| Compound | Symmetry | Case | Functional | Remark | Result | observed |
|---|---|---|---|---|---|---|
| LaSb2 | Cmce | - | PBE | - | unit-cell edge length a 6.404 Å; cell parameter along the b axis 6.272 Å; length of lattice vector c 18.55 Å; ρ 6.817 g cm⁻³; ⟨d_NN⟩ 3.073 Å; smallest interatomic separation 2.858 Å | a = 6.32, b = 6.17, c = 18.57 Å (powder, 300 K, X-ray diffraction, on the paper's own axes) |
| omega-Ti | - | -1% strain applied along the [1-100] axis | PBEsol | - | unit-cell edge length a 4.485 Å; length of lattice vector c 2.804 Å; ρ 4.849 g cm⁻³; ⟨d_NN⟩ 2.652 Å; minimum first-shell coordination distance d_min of Ti 2.575 Å; longest Ti–X distance (X = first-shell neighbor) 2.959 Å | unstrained Ti (phase not stated): density = 4.51 g/cm³ (one of several solid forms); unstrained Ti (ω, P6/mmm): a = 4.63, c = 2.81 Å |
| beta-MoB2 | R-3m | C substituting for B (site 1 of 2), 1 in 16 | PBEsol | - | unit-cell edge length a 2.987 Å; length of lattice vector c 20.85 Å; mean dopant-site bond length (CN = 3) 1.778 Å; volume change per atom -0.803 % | - |
| rock-salt LiCl | Fm-3m | - | PBEsol | - | unit-cell edge length a 5.061 Å; ρ 2.172 g cm⁻³; ⟨d_NN⟩ 2.530 Å; average distance d_avg from Li to the 6 nearest atoms 2.530 Å | a = 5.13 Å (rock-salt (B1), 298 K), density = 2.074 g/cm³ (rock salt, 300 K, X-ray density) |
| MoSTe | P3m1 | - | PBE+D3(BJ) | - | unit-cell edge length a 3.318 Å; length of lattice vector c 25.70 Å | - |
| TaWS4 | P-6m2 | - | rev-vdW-DF2 | - | unit-cell edge length a 3.244 Å; length of lattice vector c 12.27 Å; ρ 7.318 g cm⁻³; ⟨d_NN⟩ 2.445 Å; average distance d_avg from S to the 3 nearest atoms 2.445 Å | - |
| LiF | - | (111) in-plane biaxial strain of -2% | PBEsol | - | unit-cell edge length a 3.961 Å; ρ 2.773 g cm⁻³; ⟨d_NN⟩ 1.981 Å; minimum first-shell coordination distance d_min of F 1.981 Å; longest F–X distance (X = first-shell neighbor) 1.981 Å; (111) out-of-plane strain 0.844 % | unstrained LiF (NaCl type, Fm-3m): a = 3.99 Å, density = 2.64 g/cm³ |
| CaCN2 | R-3m | (0001) in-plane biaxial strain of +0.75% | PBEsol | - | unit-cell edge length a 3.684 Å; length of lattice vector c 14.71 Å; ρ 2.308 g cm⁻³; ⟨d_NN⟩ 1.539 Å; minimum first-shell coordination distance d_min of C 1.235 Å; longest C–X distance (X = first-shell neighbor) 1.235 Å | unstrained CaCN2 (F5_1 type, R-3m): a = 3.68, c = 14.88 Å; unstrained CaCN2 (hexagonal, R-3m): density = 2.29 g/cm³ (298 K) |
| antifluorite Li2Se | - | at 4 GPa | PBEsol | - | unit-cell edge length a 5.794 Å; ρ 3.171 g cm⁻³; ⟨d_NN⟩ 2.509 Å; minimum first-shell coordination distance d_min of Li 2.509 Å; longest Li–X distance (X = first-shell neighbor) 2.509 Å; relative change in volume ΔV/V_0 -8.936 % | Li2Se (cF12, Fm-3m) at ambient pressure: a = 6.01 Å; Li2Se (fluorite, Fm-3m) at ambient pressure: density = 2.83 g/cm³ (X-ray) |
| tetragonal SrWO4 | - | - | r2SCAN | - | unit-cell edge length a 5.445 Å; length of lattice vector c 11.94 Å; ρ 6.292 g cm⁻³; ⟨d_NN⟩ 1.926 Å; smallest interatomic separation 1.796 Å | a = 5.41, c = 11.92 Å (H0_4 type), density = 6.354 g/cm³ (scheelite) |
| dolomite CaMgC2O6 | - | at 12 GPa | PBEsol | - | unit-cell edge length a 4.731 Å; length of lattice vector c 14.82 Å; ρ 3.197 g cm⁻³; ⟨d_NN⟩ 1.455 Å; minimum first-shell coordination distance d_min of Ca 2.280 Å; longest Ca–X distance (X = first-shell neighbor) 2.280 Å | CaMgC2O6 (dolomite, R-3) at ambient pressure: a = 4.81, c = 16.01 Å, density = 2.8661 g/cm³ (299 K, X-ray) |
| B3 BeTe | - | at 4 GPa | PBEsol | - | unit-cell edge length a 5.500 Å; ρ 5.455 g cm⁻³; ⟨d_NN⟩ 2.381 Å; minimum first-shell coordination distance d_min of Te 2.381 Å; longest Te–X distance (X = first-shell neighbor) 2.381 Å; relative change in volume ΔV/V_0 -5.655 % | BeTe (zincblende (sphalerite type), F-43m) at ambient pressure: a = 5.62 Å; BeTe (zincblende, F-43m) at ambient pressure: density = 5.1 g/cm³ |
| cubic LiI | - | - | PBEsol | - | unit-cell edge length a 5.902 Å; ρ 4.323 g cm⁻³; ⟨d_NN⟩ 2.951 Å; shortest Li–X distance (X any atom) 2.951 Å | a = 6 Å (rock salt, X-ray diffraction), density = 4.06 g/cm³ (activated scintillator) |
| VMnFe4 | P-6m2 | - | PBEsol | doubtful | unit-cell edge length a 4.598 Å; length of lattice vector c 7.460 Å; ρ 8.008 g cm⁻³; ⟨d_NN⟩ 2.382 Å | - |
| fcc Ca | - | (111) in-plane biaxial strain of +2% | PBEsol | - | unit-cell edge length a 5.508 Å; ρ 1.594 g cm⁻³; ⟨d_NN⟩ 3.854 Å; minimum first-shell coordination distance d_min of Ca 3.854 Å; longest Ca–X distance (X = first-shell neighbor) 3.935 Å; (111) out-of-plane strain -1.152 % | unstrained Ca (α fcc, Fm-3m): density = 1550 kg/m³ (298 K); unstrained Ca (α, cF4, Fm-3m): a = 5.588 Å (298 K) |
| CdSiH6 | R-3 | aluminum dopant on a silicon site (Al_Si), 1/4 substitution | PBE | - | unit-cell edge length a 5.064 Å; length of lattice vector c 12.48 Å; mean dopant-site bond length (CN = 6) 1.747 Å; volume change per atom -0.066 % | - |
| Ge | P63/mmc | Ag substituting for Ge (site 1 of 2), 1 in 36 | PBEsol | doubtful: the cells may differ in a second way, such as a distortion that only some of them made, so their differences needn't come from the stated change | unit-cell edge length a 2.966 Å; length of lattice vector c 9.689 Å; mean dopant-site bond length (CN = 12) 3.004 Å; volume change per atom -0.085 % | - |
| rock-salt RbBr | Fm-3m | - | PBEsol | - | unit-cell edge length a 6.847 Å; ρ 3.421 g cm⁻³; ⟨d_NN⟩ 3.424 Å; minimum first-shell coordination distance d_min of Br 3.424 Å; longest Br–X distance (X = first-shell neighbor) 3.424 Å | a = 6.85 Å (rock-salt, 298 K), density = 3.35 g/cm³ (single crystal, 300 K) |
| Cd5S3Se2 | Cm | - | PBE | - | unit-cell edge length a 7.393 Å; cell parameter along the b axis 4.269 Å; length of lattice vector c 17.63 Å | - |
| B2 AuZn | - | -0.5% strain applied along the [111] axis | PBEsol | - | unit-cell edge length a 3.126 Å; ρ 14.26 g cm⁻³; ⟨d_NN⟩ 2.696 Å; minimum first-shell coordination distance d_min of Au 2.696 Å; longest Au–X distance (X = first-shell neighbor) 2.712 Å; strain averaged over the two transverse directions 0.153 % | unstrained AuZn (Pm-3m): a = 3.19 Å (diffraction) |
| NbVC | P3m1 | - | PBE | - | unit-cell edge length a 3.029 Å; length of lattice vector c 4.757 Å; ρ 6.848 g cm⁻³; ⟨d_NN⟩ 2.097 Å; smallest interatomic separation 2.057 Å | - |
| RuCuAl4 | R-3m | - | r2SCAN | - | unit-cell edge length a 4.078 Å; length of lattice vector c 20.33 Å; ρ 4.638 g cm⁻³; ⟨d_NN⟩ 2.500 Å; smallest interatomic separation 2.497 Å | - |
| Na2PtH4 | I4/mmm | -1% biaxial strain in the (001) plane | PBEsol | - | unit-cell edge length a 5.140 Å; length of lattice vector c 6.681 Å; ρ 4.611 g cm⁻³; ⟨d_NN⟩ 1.884 Å; minimum first-shell coordination distance d_min of Na 2.474 Å; longest Na–X distance (X = first-shell neighbor) 2.474 Å | unstrained Na2PtH4 (I4/mmm): a = 5.27, c = 6.8 Å (diffraction) |
| Mn5FeSn2 | Amm2 | at 15 GPa | PBEsol | - | unit-cell edge length a 4.136 Å; cell parameter along the b axis 5.232 Å; length of lattice vector c 9.058 Å; ρ 9.623 g cm⁻³; ⟨d_NN⟩ 2.449 Å; minimum first-shell coordination distance d_min of Sn 2.615 Å | - |